Simulation summary

Y3Sc2GaN6 (C2/m) by HSE06 → cell volume per atom 13 Å^3/atom
SnZn2IrBa (P4/mmm) by r²SCAN → σ_abs/V for a small spherical nanoparticle in water at λ = 400–700 nm 12 μm²/μm³, σ_abs/V for a small spherical nanoparticle in water at λ = 700–1350 nm 5.7 μm²/μm³
Ga2Pd6Ca3 (Im-3m) by r²SCAN → reflectance at a wavelength of 450 nm 42 %, reflectance at a wavelength of 550 nm 52 %, reflectance at a wavelength of 633 nm 56 %, reflectance at a wavelength of 650 nm 55 %
Ir2RuCo2 (P-3m1) by r²SCAN → colour parameter L* 88, redness (a*) 0.00, colour coordinate b* 1, CIELAB chroma 1
Mn2GaCr3Se8 (R-3m), at 300 K by r²SCAN → κL ∥ a (within one 100 nm grain) 3.5 W/(m·K), lattice contribution to the thermal conductivity along b within one grain of size 100 nm 3.5 W/(m·K), κL along c in a single 100 nm grain 3.3 W/(m·K)
Ca5Si2N6 (C2/c) by HSE06 → cell volume per atom 14 Å^3/atom; vs lab value: Ca5Si2N6 (C2/m): volume 14.34 Å³/atom (293 K, diffraction)
LaRa2AsO6 (Fm-3m) by PET-MAD-S 1.6 (machine-learned potential) → bulk modulus K 127 GPa
PbBi2Te4 on Bi2Te2S by r2SCAN+rVV10 → interfacial binding energy (Eb) 14.32 meV/Å^2, interlayer spacing 3.581 Å